DFT results

1. Fe2GaGe in I4/mmm, No. 139: DFT-r2SCAN maximum local magnetic moment 2.77 Bohr magnetons, magnetization 1.16 T, absolute value of the spin polarization at EF 51 %
2. hcp Tl: DFT-PBE cell volume per atom 31.1 Å³ per atom; vs expt.: volume = 28.57 Å³/atom (297 K, diffraction)
3. Tl3NiF5 in P4/mmm: r²SCAN+U density 8.05 g/cm³, energy above the convex hull of competing phases 21 meV atom⁻¹
4. SrNiSi2 in Cmcm, No. 63: DFT-r2SCAN ΔEf -0.52 eV per atom